Within r²SCAN+rVV10, (ClO2)RhF5 (P21/c) is found to have a net magnetic moment of 0.11 μB per atom. Gd3Co2Zn (#123) was studied in DFT (r2SCAN), where its net magnetic moment equals 3.88 μB per atom. OsSb2O7 (#65) was studied in r²SCAN+rVV10, where its net magnetic moment equals 0.00 μB per atom. Within DFT (r2SCAN), CaLaY4 (#12) is found to have a net magnetic moment of 0.00 μB per atom. TiAgIn (Cmcm) was studied in DFT (r2SCAN), where its net magnetic moment equals 0.00 μB per atom. CmO2 (#225) was studied in PBEsol+SOC, where its net magnetic moment equals 1.87 μB per atom. Sr7GaRu8F48 (#1) was studied in DFT (r2SCAN) (remark: the magnetic order is undecided), where its net magnetic moment equals 0.23 μB per atom. Within DFT (r2SCAN), TaMn3 (#225) is found to have a net magnetic moment of 0.30 μB per atom. Within DFT (r2SCAN), Ti6IrP2 (P-62m) is found to have a net magnetic moment of 0.00 μB per atom. BaGdAuSe2S (#63) was studied in r²SCAN+rVV10, where its net magnetic moment equals 0.00 μB per atom. CaLaFe2O6 (#31) was studied in DFT (r2SCAN), where its net magnetic moment equals 0.00 μB per atom. Within hybrid DFT (HSE06), Rh4Co6NiRu (#2) is found to have a net magnetic moment of 1.65 μB per atom. Mn4S3Te (Cm) was studied in DFT (r2SCAN) (remark: not the ground state), where its net magnetic moment equals 2.50 μB per atom. Within DFT (r2SCAN), Co2Hf2NbN5 (P63/mmc) is found to have a net magnetic moment of 0.00 μB per atom. Ce4MgTi3O12 (#2) was studied in r²SCAN+U, where its net magnetic moment equals 0.30 μB per atom. FeCoPtNi (#119) was studied in r²SCAN+rVV10, where its net magnetic moment equals 1.51 μB per atom. Experiment gives Fe0.25Co0.25Ni0.25Pt0.25 (alloy, Fm-3m) a saturation moment per atom of 1.456 μB (50 K, isothermal magnetization curve).